Simulation summary

We ran r²SCAN on monoclinic CsRbAl2S4 (C2) (-3% uniaxial strain parallel to [010]) and found that its frequency of the lowest Γ-point optical mode (negative values denote imaginary frequencies) is 33.70 cm-1, its ⟨ε∞⟩ is 3.272 and its zero-frequency electronic refractive index (directional average) is 1.809.

When cubic Rb2GeBr6 (Fm-3m) is calculated with r²SCAN+rVV10, the enthalpy of formation is -1.26 eV atom⁻¹.

When the (100) face of tetragonal Sc2MoO6 (P42/mnm) (O termination above 2 O) is calculated with r²SCAN, the E_surf is 0.99 J/m².

When rhombohedral MnSbF2 (R-3m) is calculated with r²SCAN+U+rVV10, the net magnetic moment μ is 1.25 μ_B/atom.

We ran GGA-PBEsol on monoclinic Li5AlO4 (P2/m) and found that its enthalpy of formation is -2.19 eV atom⁻¹.

When orthorhombic BaCuPuTe3 (Cmcm) is calculated with r²SCAN+rVV10, the enthalpy of formation is -1.35 eV atom⁻¹.

We ran r²SCAN on hexagonal La3ZnGa3Ge2 (P-62m) and found that its magnitude of CQ(Zn) is 5.88 MHz, its highest pure quadrupole resonance frequency of zinc is 1.76 MHz, its electric field gradient Vzz at Ga is -3.58 ×10²¹ V/m², its electric field gradient asymmetry η at the gallium nucleus is 0.69, its magnitude of CQ(Ga) is 14.8 MHz and its highest pure quadrupole resonance frequency of gallium is 7.96 MHz.

We ran r²SCAN on orthorhombic Ni6B2P (Immm) and found that its real part of the dielectric function at 633 nm is -2.9 and its ε2 at 633 nm is 18.

We ran r²SCAN on rhombohedral Zn3ScGaO6 (R3m) and found that its conduction-band Fröhlich electron–phonon coupling constant is 1.33, its e⁻ polaron binding energy is 95 meV, its e⁻ polaron eff. mass is 0.42 m_0, its hole Fröhlich coupling constant is 3.88, its stabilisation energy of the hole polaron is 286 meV and its hole polaron effective mass is 14 m_0.

We ran r²SCAN on hexagonal SrNiAl9 (P63/mmc) and found that its ε2 at 0.5 eV excluding the intraband (Drude) term is 68, its ε2 at 0.75 eV excluding the intraband (Drude) term is 73, its ε2 at 1 eV excluding the intraband (Drude) term is 56, its ε2 at 1.25 eV excluding the intraband (Drude) term is 58, its ε2 at 1.5 eV excluding the intraband (Drude) term is 48 and its ε2 at 2 eV excluding the intraband (Drude) term is 37.

When a HfSi contact to Si (001), with segregated Se is calculated with r²SCAN, the specific interface energy γi is 1.45 J/m².

When the (010) surface of Mn3(BO3)2 (Pnnm) (ending in O over B, 2 O and 3 Mn, from the bulk band edges) is calculated with r²SCAN+U, the surface EA is 3.19 eV.

When TiTaC2 (R3m) is calculated with GGA-PBEsol, the frequency of the lowest Γ-point optical mode (negative values denote imaginary frequencies) is 189.2 cm-1.

We ran r²SCAN+rVV10 on amorphous Si–Ti–Al–O (21.7 at.% Si, 8.5 at.% Ti, 3.7 at.% Al and 66 at.% O) (remark: a learned potential made the glass) and found that its minimum thermal conductivity κ_min at room temperature from the Cahill model is 1.0 W/mK, its Cahill-Pohl minimum thermal conductivity at high temperature is 1.1 W/mK, its longitudinal acoustic velocity is 5.53 km/s and its shear wave velocity is 3.34 km/s.

When Ba3S4Br2 (C2/c) is calculated with r²SCAN + spin-orbit coupling, the energy separation of the spin-split valence bands is 0.00 meV, the k-linear spin-splitting coefficient of the valence band is 0.00 eV Å, the SOC-induced conduction-band spin splitting is 0.00 meV and the spin-splitting strength α in the conduction band is 0.00 eV Å.

When tetragonal TlAu2PO4 (I-42m) is calculated with revTPSS, the threshold energy for strong absorption (10 per micrometer) is 1.925 eV, the R(589 nm) is 26.87 %, the 589 nm refractive index is 2.989, the extinction coefficient at 589 nm is 0.661, the 193 nm refractive index is 1.876 and the extinction coefficient at 193 nm is 1.332.

We ran r²SCAN+DMFT at 600 K with a fixed double counting, paramagnetic on orthorhombic ZrTiC (Imma) (double counting: fixed, bands: r2scan, kelvin: 600) and found that its DMFT-calculated electronic gap of the paramagnet is 0.0 eV, its m*/m_DFT from DMFT is 1.08, its largest PM-state long-lived site magnetic moment along one axis calculated with DMFT is 0.06 μ_B and its highest DMFT-calculated instantaneous local moment along the quantization axis is 1.54 μ_B.

When monoclinic Tl2Pb3HfSe6 (C2/m) is calculated with r²SCAN+rVV10, the occupation n_5d per Hf atom is 2.6, the occupation n_4p per Se atom is 4.6 and the mean energy of the filled selenium 4p states measured from the valence band edge is -2.71 eV.

When tetragonal CuAl3As2Te2 (P-4m2) is calculated with HSE06 with spin-orbit coupling where it matters, at 300 K, the conduction-band DOS effective mass from HSE06 is 0.96 m_0.

When monoclinic Rb2Na2IrO4 (P21/c) is calculated with r²SCAN shifted to the HSE06 gap, the calculated excess of the optical onset over the energy gap is 0.01 eV, the direct-transition absorption onset at α = 10 × 10⁴ cm⁻¹ is 3.00 eV, the 589 nm absorption coefficient due to k-conserving transitions is 0.00 per μm and the theoretical maximum power conversion efficiency of a 0.5 μm thick solar cell from direct absorption is 8.0 %.

We ran rigid-ion Morse (force field) on rutile SnO2 (P42/mnm) (-3% uniaxial strain along [001]) and found that its frequency of the lowest Γ-point optical mode (negative values denote imaginary frequencies) is 169.2 cm-1.

When orthorhombic PtSnS (Pca21) (temp. 300 K) is calculated with r²SCAN, the ω at 50% κph accumulation (100 nm grains) is 69 cm-1 and the ω at 90% κph accumulation (100 nm grains) is 112 cm-1.

When rhombohedral PaVCo2H6 (R-3m) is calculated with r²SCAN, the spontaneous magnetization is 0.59 T and the spin polarization at EF is 70 %.

We ran mBEEF on monoclinic SnHg5S6 (P2/m) (remark: doubtful: it includes the strain energy of another functional's geometry) and found that its enthalpy of formation is -0.02 eV atom⁻¹.

We ran r²SCAN on triclinic Na2ZrGe2O7 (P-1) (temp. 300 K) and found that its phonon frequency below which 50% of the heat is carried is 64 cm-1 and its phonon frequency below which 90% of the heat is carried is 292 cm-1.

As measured, CuGeO3 (Pmma) has a highest zone-centre phonon of 890.9 cm⁻¹ (orthorhombic, non-dimerized, single crystal, inelastic neutron scattering). When orthorhombic CuGeO3 is calculated with r²SCAN+rVV10 (remark: not the ground state; without LO-TO splitting), the top zone-centre optical mode is 862 cm-1.

When In in place of Ge or Si at the interface of Si0.5Ge0.5 on Si(110) (1.19×10¹⁴ per cm²) is calculated with HSE (remark: the alloy is an ordered stand-in), the segregation energy from bulk Si is -0.28 eV, the impurity segregation energy (interface minus bulk Si0.5Ge0.5) is 0.02 eV and the partitioning energy (bulk Si0.5Ge0.5 minus bulk Si) is -0.30 eV.

Measurements on BN (hexagonal layered (hBN), P63/mmc) find a size of the birefringence of 0.9 (single crystal, at 250 nm, optically negative, imaging spectroscopic ellipsometry). Measurements on BN (zincblende, F-43m) find a refractive index of 2.117 (visible range). We ran HSE06, on the structure from r²SCAN, of the electrons alone, at long wavelengths on cubic BN (Pm-3n) and found that its birefringence Δn calculated with HSE06 is 0.000 and its HSE06 refractive index is 1.621.

When SrNb2O6 (P21/c) is measured, the band gap is 4.18 eV (powder, UV-vis diffuse reflectance absorption edge). We ran r²SCAN on monoclinic SrNb2O6 and found that its non-SOC r2SCAN band gap is 3.53 eV.

When tetragonal CoMnAlO4 (P4122) is calculated with r²SCAN+U, the occupation n_3d per Co atom is 7.2, the mean energy of the filled cobalt 3d states measured from the valence band edge is -3.48 eV, the occupation n_3d per Mn atom is 4.9, the mean energy of the filled manganese 3d states measured from the valence band edge is -4.26 eV, the occupation n_3p per Al atom is 0.6 and the mean energy of the filled aluminum 3p states measured from the valence band edge is -5.77 eV.

We ran HSE06 + spin-orbit coupling on holes in trigonal La3Ga5ZrO14 (P321) and found that its maximum S²σ/τ at room temperature is 15 ×10¹⁰ W/(m K² s), its maximum S²σ/τ at 600 K is 16 ×10¹⁰ W/(m K² s) and its maximum S²σ/τ at 900 K is 16 ×10¹⁰ W/(m K² s).

When amorphous Si33Te49Se18 is calculated with r²SCAN+rVV10 (remark: a learned potential made the glass), the density ρ is 4.06 g/cm^3.